tetragonal calcium titanium oxide [I4/mcm], (001) surface, CaO termination above TiO2, from the bulk band edges by HSE06 hybrid DFT => surface electron affinity 1.1 eV
α-cesium pentaborate, (011) surface, B termination above O, from the bulk band edges by HSE06 hybrid DFT => surface electron affinity 0.8 eV
orthorhombic barium manganese sulfide (Ba2MnS3) [Pnma], (101) surface, Mn termination above 2 S, from the bulk band edges by r2SCAN+rVV10 => surface electron affinity 2.9 eV
monoclinic Dy2O3 [C2/m], (20-1) surface, ending in O over O and 2 Dy, from the bulk band edges by HSE06 hybrid DFT (remark: 4f levels left out) => surface electron affinity 1.7 eV
monoclinic Na3Mn2SbO6 [C2/m], (010) surface, NaMn termination above 2 O, from the bulk band edges by HSE06 hybrid DFT => surface electron affinity 1.7 eV
Ag2TeSeS2 [Cc], (11-1) surface, ending in Ag0.5Se (out of AgSe) over Ag, from the bulk band edges by r2SCAN+rVV10 => surface electron affinity 4.3 eV
Cs2CrF6 [Fm-3m], (110) surface, 9.4 Å film by r2SCAN meta-GGA => surface electron affinity 6.1 eV
rhombohedral iron aluminum fluoride (FeAlF6) [R-3], (10-14) surface, F termination above F and FeAlF2, from the bulk band edges by HSE06 hybrid DFT => surface electron affinity 7.5 eV
orthorhombic sodium niobium sulfide (Na3NbS4) [Fdd2], (100) surface, half a layer of S termination above S, S, NaS, Na, NaNb, NaNb, Na, NaS, S, S, S, 2 S, S, Na, Nb, Na4S2, Nb, Na, S, 2 S, S, S, S, NaS, Na, NaNb, NaNb, Na, NaS, S, S, S, 2 S and S, from the bulk band edges by HSE06 hybrid DFT => surface electron affinity 3.8 eV
BeTl2SiTe4, (100) film, about 8 Å thick (on the ordered crystal's own axes) by BEEF-vdW => electron affinity 4.9 eV
triclinic ordered Hf0.75Ti0.25O2 [P-1], (10-2) surface, 5 O termination above Hf2O, from the bulk band edges by r2SCAN meta-GGA => surface electron affinity 3.2 eV
monoclinic ordered BeGeAs0.5P1.5 [C2], (11-1) surface, GeP termination above BeP, from the bulk band edges by HSE06 hybrid DFT => surface electron affinity 4.2 eV
ZnCrF6 [R-3], (01-12) surface, ending in F over 2 F, from the bulk band edges by HSE06 hybrid DFT => surface electron affinity 7.5 eV
kesterite Ag2ZnSnTe4, (001) surface, half a layer of AgZn termination above 2 Te, from the bulk band edges by HSE06 hybrid DFT => surface electron affinity 4.4 eV
CaMg2S3 [Immm], (010) surface, 13.5 Å film by HSE06 hybrid DFT => surface electron affinity 1.7 eV
orthorhombic dysprosium zirconium sulfide (Dy2ZrS5) [Pnma], (100) surface, half a layer of Zr2S2 termination above 2 S, from the bulk band edges by r2SCAN meta-GGA (remark: 4f levels left out) => surface electron affinity 4.0 eV
hexagonal MoTe2 (molybdenum ditelluride) [P-6m2], sheet, 4 layers thick by HSE12 => surface electron affinity 3.6 eV; vs experiment: MoTe2 (P63/mmc): surface electron affinity 4.14 eV (film, 5.6 nm, UPS valence edge combined with the Tauc gap)
triclinic Cu2C3N3H5I2 [P-1], (-111) surface, H termination above N, from the bulk band edges by r2SCAN+rVV10 => surface electron affinity 3.1 eV
CaRhSiN [P4/nmm], (100) surface, 3.9 Å film by HISS+SOC => surface electron affinity 3.2 eV
rhombohedral Ba7Pd(BO3)6 [R-3], (10-11) surface, B termination above O, from the bulk band edges by r2SCAN meta-GGA => surface electron affinity 3.8 eV
orthorhombic Y3Si2O8Cl [Pnma], (010) surface, O termination above YO, from the bulk band edges by HSE06 hybrid DFT => surface electron affinity 2.2 eV
hexagonal sodium beryllium arsenide (NaBeAs) [P63/mmc], (10-10) surface, Be (out of BeAs) termination above As (out of BeAs) and 2 Na, from the bulk band edges by HSE06 hybrid DFT => surface electron affinity 1.5 eV
monoclinic ordered Ga0.25Al0.75N [Pm], (001) surface, GaN termination above AlN, from the bulk band edges by r2SCAN meta-GGA => surface electron affinity 2.2 eV
orthorhombic Rb2O2 (rubidium peroxide) [Immm], (101) surface, Rb termination above 2 O, from the bulk band edges by r2SCAN meta-GGA (remark: The ionisation energy lies outside the usual range, so it may be wrong) => surface electron affinity -0.5 eV
orthorhombic calcium zirconium oxide [Pnma], (100) surface, 2 O termination above CaO, from the bulk band edges by HSE06 hybrid DFT => surface electron affinity 1.8 eV
rhombohedral Mg2Pb3S3Se2 [R3m], (11-20) surface, t_film = 6.0 Å by HISS+SOC => surface electron affinity 4.5 eV
rock salt NaCl [Fm-3m], (210) surface, NaCl termination above NaCl, from the bulk band edges by HSE06 hybrid DFT => surface electron affinity 1.1 eV; vs experiment: NaCl (Fm-3m): surface electron affinity 0.8 eV (published photoelectric threshold minus luminescence-excitation gap)
orthorhombic CdSeO4 (cadmium selenate) [Pmn21], (100) surface, t_film = 6.6 Å by DFT (PBEsol) => surface electron affinity 5.5 eV
rhombohedral ordered Ga0.6Al0.4P0.6Sb0.4 [R3m], (11-20) surface, t_film = 4.0 Å by DFT (PBEsol) => surface electron affinity 3.7 eV
CsAgF3 [I4/mcm], (101) surface, ending in half a plane of CsF over F, from the bulk band edges by r2SCAN meta-GGA => surface electron affinity 5.7 eV
half-Heusler ScPdSb, (110) surface, ScPdSb termination above ScPdSb, from the bulk band edges by r2SCAN meta-GGA => surface electron affinity 3.6 eV
C22H34Co2N2O20 [P-1], (10-1) surface, ending in CoO2 over H, from the bulk band edges by HSE06 hybrid DFT => surface electron affinity 3.0 eV